Computed values

Calculations on VNb5Sn2 (P-4m2, #115) with DFT (PBEsol) yield a density of states N(E) averaged over approximately EF ± 0.2 eV of 1.483 states/eV per atom.

With AMSET without the carriers' screening of phonons (r²SCAN's bands fitted to HSE06's, with spin-orbit coupling), we obtain for BaLa2ZnS5 (I4/mcm) an electron mobility at 900 K (AMSET) of 5 cm2/V·s, a maximum n-type power factor at 900 K (AMSET) of 2.6 μW/(cm K²), an AMSET-predicted Seebeck coefficient α at 900 K for 10¹⁹ cm⁻³ electron doping of -361 uV/K, a maximum n-type thermoelectric figure of merit at 900 K for an assumed κL of 0.20, an AMSET electron mobility along the second-best axis at 900 K of 7 cm2/V·s and an inverse electron lifetime due to polar phonons in the impurity-free crystal at 900 K of 534.1 per ps.

With DFT (r2SCAN), we obtain for the (113) surface of Cu4Zn3Ga (P4/mmm) a work function Φ of 4.54 eV.

Calculations on Gd2Ti2O7 (Cmc21) with DFT (r2SCAN) yield an elastic tensor component C44 of 33.3 GPa, an elastic tensor component C55 of 107 GPa and an elastic tensor component C66 of 68.0 GPa.

Calculations on mobile electrons in K2S5 (P212121, #19) with HSE06 + spin-orbit coupling yield a Seebeck coefficient S at T = 900 K and doping concentration 1e+18 cm⁻³ of -714 uV/K, a Seebeck coefficient S at T = 900 K and doping concentration 1e+19 cm⁻³ of -516 uV/K, a Seebeck coefficient S at T = 900 K and doping concentration 1e+20 cm⁻³ of -319 uV/K and a Seebeck coefficient S at T = 900 K and doping concentration 1e+21 cm⁻³ of -130 uV/K.

With HSEsol, we obtain for Cs2P3 (Fmmm) (remark: without LO-TO splitting) a highest optical phonon frequency at Γ of 545 cm^-1. In the lab, Cs2P3 (Fmmm) shows a highest zone-centre phonon of 507 cm⁻¹ (Raman and IR spectra).

Calculations on Ni9Sn(111) (P4/m, #83) with DFT (r2SCAN) yield a surface formation energy of 1.98 J/m2.

Calculations on D03 Ta3W (Fm-3m, #225) with DFT (r2SCAN) yield a λe-ph of 0.65, a share of the total EPC constant due to the three lowest-frequency phonon branches of 36 %, a SC transition temperature (Tc) of 3.1 K, a superconducting Tc from anisotropic theory of 3.3 K, a McMillan superconducting critical temperature of 3.4 K and an Allen–Dynes Tc of 3.5 K.

Calculations on Hf3CoRhCuAl3 (P-6, #174) with DFT (r2SCAN) (remark: metallic, and in good metals electrons carry most of the heat) yield a bulk modulus divided by modulus of rigidity of 1.82, a longitudinal sound velocity of 5.26 km s⁻¹, a vt of 2.96 km s⁻¹, a Debye sound velocity vD of 3.30 km s⁻¹, a Debye temperature θD of 389 K and a minimum phonon thermal conductivity of 0.98 W/(m·K).

Calculations on V5Cr4Fe (P4/mmm, #123) with DFT (r2SCAN) yield an average volume of vanadium atoms by Bader partitioning of 11.3 Å³, an average volume of chromium atoms by Bader partitioning of 13.9 Å³ and an average volume of iron atoms by Bader partitioning of 14.8 Å³.

Calculations on a film of Ba3In2O6(001) [I4/mmm] on BaTiO3(100) [Amm2] with r²SCAN+rVV10 with HSE06 band edges yield a valence band offset Ev(Ba3In2O6) − Ev(BaTiO3) of 0.601 eV and a conduction band offset Ec(Ba3In2O6) − Ec(BaTiO3) of -0.799 eV.

With DFT (r2SCAN), we obtain for SrLa5In4 (P4/mmm, #123) an average volume of strontium atoms by Bader partitioning of 33.8 Å³, an average volume of lanthanum atoms by Bader partitioning of 33.2 Å³ and an average volume of indium atoms by Bader partitioning of 36.9 Å³.

Calculations on TiTc2Si6 (Fmmm, #69) with DFT (r2SCAN) yield a mass density of 5.82 g cm⁻³, a formation energy ΔEcp relative to the most competing phases of 51 meV/atom, a cohesive energy of the solid of 5.50 eV atom⁻¹ and a density of states at the Fermi energy of 0.15 per eV per atom.

With DFT (r2SCAN), we obtain for ScMgZrTi (P4mm, #99) a main component Vzz of the EFG tensor at Sc of -1.24 ×10²¹ V/m², a quadrupole asymmetry parameter for scandium of 0.00, a magnitude of the Sc quadrupole coupling constant of 6.58 MHz, a highest-frequency Sc NQR line of 1.41 MHz, a main component Vzz of the EFG tensor at Mg of -1.23 ×10²¹ V/m² and a quadrupole asymmetry parameter for magnesium of 0.00.

Calculations on NbRh5Zn2 (I4/mmm, #139) with DFT (r2SCAN) yield a volume-normalized absorption cross section of a small nanosphere in water (400–700 nm) of 8.0 μm²/μm³ and a volume-normalized absorption cross section of a small nanosphere in water (700–1350 nm) of 3.1 μm²/μm³.

With SevenNet-l3i5+D3(BJ) (machine-learned potential), we obtain for ordered Ba0.25Ca0.75Se (Cmmm, #65) (remark: without LO-TO splitting) a highest optical phonon frequency at Γ of 221 cm^-1.

With hybrid DFT (HSE06), we obtain for the (01-12) surface of SrGeF6 (R-3) (ending in F over 2 F, from the bulk band edges) an E_vac − E_CBM of 2.22 eV.

With r²SCAN+rVV10, we obtain for Cu2GeTeS2 (Cc, #9) an atomic volume of 20.6 Å³ per atom.

With DFT (r2SCAN), we obtain for Mn2Rh3In (Cmmm, #65) a largest on-site spin moment (sphere-integrated) of 3.96 Bohr magnetons.

With r²SCAN+rVV10, we obtain for an atomically thin sheet of CrSCl (two layers, turned 180°, Cl over Cl) (remark: doubtful) a valence band maximum below the vacuum level of 7.01 eV.

Calculations on iron substituting for tin (Fe(Sn)) in wurtzite-stannite Cu2ZnSnS4 (in the growth that favours it most) with r²SCAN with HSE06 band edges yield a defect formation energy at mid-gap of 0.55 eV.

With AM05, we obtain for CrRh2 (I4/mmm, #139) a density of states N(E) averaged over approximately EF ± 0.2 eV of 1.017 states/eV per atom and a ⟨vF⟩ of 4.350 10⁵ m/s.

Calculations on C24H24O18Yb2 (P-1) with r²SCAN+rVV10 yield an absolute value of the spin moment μS at the Yb site (SOC included) of 0.87 Bohr magnetons and a net spin magnetisation including spin-orbit coupling of 0.91 μB per formula unit.

Calculations on Ca2Pd4AgSn3 (P-4m2, #115) with DFT (r2SCAN) yield an Im ε_inter at ħω = 3 eV of 6.3 and an Im ε_inter at ħω = 5 eV of 5.3.